DFT results

Formula; Symmetry; Case; Method; Remark; Result; experimental value
monoclinic C11H7N; P21; -; HSE06+D3; -; "d_min(N–first shell) 1.157 Å; maximum first-shell N–neighbour separation r_max 1.157 Å"; -
tetragonal Na2CdSnS4; I-4; -; r2SCAN and r2SCAN+rVV10; signs depend on the cell's orientation; "ionic part of the EO coefficient r41 -0.34 pm/V; ionic part of the EO coefficient r63 -0.08 pm/V; ionic part of the EO coefficient r13 0.55 pm/V; ionic part of the EO coefficient r51 0.38 pm/V"; -
trigonal SrZr(AsO4)2; P-3m1; -; r2SCAN shifted to the HSE06 gap; -; "long-wavelength refractive index 1.74; ε∞ 3.03; n(589 nm) 1.77; optical anisotropy Δn in the long-wavelength limit 0.048; optical birefringence at 589 nm 0.049; νd 45"; -
tetragonal CaNb2Ru3; P4/mmm; -; r²SCAN; -; "resistivity at room temperature with current parallel to a 38 uOhm cm; resistivity parallel to c at room temperature 27 uOhm cm"; -
Sr2Co(PO4)2; P21/c; (100) surface, ending in half a plane of Sr2O2 over PO, from the bulk band edges; HSE06; -; surface ionisation energy 5.77 eV; -
FeMn2PtNi4; Pmmm; -; HISS; not the ground state; theoretical band gap 0.00 eV; -
monoclinic Ca2ZnIn3; Cm; -; r²SCAN; metallic, and in good metals electrons carry most of the heat; "electronic thermal conductivity from the Wiedemann–Franz law at room temperature 23 W/m·K; bulk modulus divided by modulus of rigidity 1.63; longitudinal wave velocity 3.98 km/s; transverse sound velocity 2.31 km/s; Debye velocity 2.56 km/s; Debye temperature θD 260 K; κ_min 0.55 W/m·K"; -
triclinic BiRuO4; P-1; -; HSE06; -; magnetization M 0.00 Bohr magnetons per atom; -
orthorhombic Nb5W; Cmmm; -; r²SCAN; -; formation enthalpy -0.01 eV/atom; -
monoclinic manganese tungsten oxide; P21/c; -; r2SCAN+U; -; "G 83.2 GPa; modulus of elasticity 213 GPa; Poisson ratio 0.28; ρ_calc 7.19 g/cm3; bulk modulus B 156 GPa; universal anisotropy factor AU 1.7"; "MnWO4 (P2/c): bulk modulus = 131 GPa (single crystal, high-pressure single-crystal diffraction of Macavei and Schulz); MnWO4 (huebnerite, P2/c): density = 7.12 g/cm³ (natural mineral)"
monoclinic La2NiO3(O2); Cc; -; r2SCAN+U; -; magnetization M 0.00 Bohr magnetons per atom; -
orthorhombic Ba3ThSe7; Imm2; -; B3LYP; -; theoretical band gap 2.25 eV; -
orthorhombic Pb4SnTe5; Immm; -; HSE06; -; formation enthalpy -0.43 eV/atom; -
CaTiIrIn; F-43m; -; r²SCAN; -; lowest q = 0 optical phonon frequency ν_opt (minus sign if imaginary) 127.0 cm-1; -
monoclinic Sr3ScP3; P21/c; terbium-on-strontium substitution, Wyckoff position 4e (0.31, 0.74, 0.79), at the chemical potential limit most favorable to the defect; r2SCAN+rVV10 with HSE06 band edges; -; defect formation energy at mid-gap 0.41 eV; -
triclinic YMnW2O8; P1; -; r2SCAN+U; -; largest magnetic moment from the spin density integrated over an atomic sphere 4.08 μ_B; -
PtNi2; C2/m; -; N12; -; "DOS within ~0.2 eV of EF 1.593 states/eV per atom; DOS spin polarization near EF -61.06 %; maximum local spin moment 0.636 μ_B"; -
Zn2Mn3O8; P63mc; -; r2SCAN+U; -; "averaged Zn self-IFC 165 N/m; averaged Mn self-IFC 462 N/m; averaged O self-IFC 242 N/m"; -
orthorhombic Sc2ZrZn8; Immm; -; r²SCAN; -; V/N 16.3 Å³/atom; -
trigonal K2CuIrH6; P-3m1; (0001) plane strained biaxially by -0.5%; MACE-MPA-0+D3(BJ) (machine-learned potential); -; lowest q = 0 optical phonon frequency ν_opt (minus sign if imaginary) -58.94 cm-1; -
orthorhombic BeZn3SeTe3; Amm2; -; PET-MAD-S 1.6 (machine-learned potential); -; V/N 25.5 Å³/atom; -
ZnCr0.5Fe1.5O4; Fd-3m; random mixed crystal; r2SCAN+U; -; "energy of mixing 2.4 meV atom⁻¹; symmetric Margules parameter W 0.045 eV per shared site; net magnetic spin moment μ_spin 0.00 Bohr magnetons per atom; ρ_calc 5.32 g/cm3; relative excess volume V^E/V_Vegard 0.0 %"; -
SC16 gallium monoarsenide; Pa-3; electrons in the conduction band; r2SCAN + spin-orbit coupling; The undoped crystal's own electrons and holes change the coefficient by 10 μV/K or more up to 10¹⁸ per cm³ at 300 K, up to 10¹⁹ at 600 K and up to 10¹⁹ at 900 K, and the second set's often at heavier doping and lower temperature too. Those values hang on the gap, and on giving electrons and holes the same relaxation time. r2SCAN can close a real gap; "S (900 K, doping 1e+18 cm⁻³) -105 uV/K; S (900 K, doping 1e+19 cm⁻³) -142 uV/K; S (900 K, doping 1e+20 cm⁻³) -168 uV/K"; -
TlAuBr2Cl2; C2/c; -; HSE06; -; theoretical band gap 2.38 eV; -
Mg2(SeO3)F2; Pnma; Cl on O's site, site 4c at 0.16 0.25 0.1; HSE06; -; "trap level Et − Ev (+/0) 3.06 eV; trap depth Ec − Et (+/0) 3.75 eV; trap level Et − Ev (0/-) 4.32 eV; trap depth Ec − Et (0/-) 2.48 eV"; -
Ba3GdInS6; R-3c; -; r2SCAN+rVV10; -; "valence-band effective DOS at room temperature 2.5e+20 cm^-3; ΔE to next VB (same spin) 0.00 eV; energy separation between the spin-up and spin-down valence-band maxima 0.01 eV"; -
tetragonal rubidium niobate; P4mm; terbium-on-rubidium substitution; HSE06; "further charges may be stable; 4f levels left out"; "trap level Et − Ev (2+/+) 3.01 eV; trap depth Ec − Et (2+/+) 0.06 eV; trap level Et − Ev (+/0) 3.05 eV; trap depth Ec − Et (+/0) 0.01 eV"; -
tetragonal Y2TaRu5Si2; P4/mbm; 99Ru Mössbauer spectrum; r²SCAN; -; average isomer shift relative to Ru metal -0.27 mm/s; -
NaHg6InSi4O4F24; C2; (001) surface; r²SCAN; -; surface energy σ 0.23 J m-2; -
SrPdPtSi2; I-4m2; Pd 3d core level, reference: palladium, in space group 225; r²SCAN; -; "binding energy below the Fermi energy 336.79 eV; shift in binding energy 1.71 eV; initial-state shift 1.16 eV; final-state relaxation component of ΔBE 0.55 eV"; -
orthorhombic Rh3Pt; Cmmm; -; r²SCAN; -; "total EPC strength λ 0.449; mean free path of electrons at room temperature 5.866 nm"; -
BiB4O6(OH)3; P-1; -; r2SCAN+rVV10; -; "44 component of the elastic stiffness tensor in Voigt notation 24.9 GPa; 55 component of the elastic stiffness tensor in Voigt notation 30.3 GPa; 66 component of the elastic stiffness tensor in Voigt notation 31.7 GPa; 14 component of the elastic stiffness tensor in Voigt notation 9.1 GPa; 15 component of the elastic stiffness tensor in Voigt notation -19.9 GPa; 16 component of the elastic stiffness tensor in Voigt notation -17.3 GPa"; -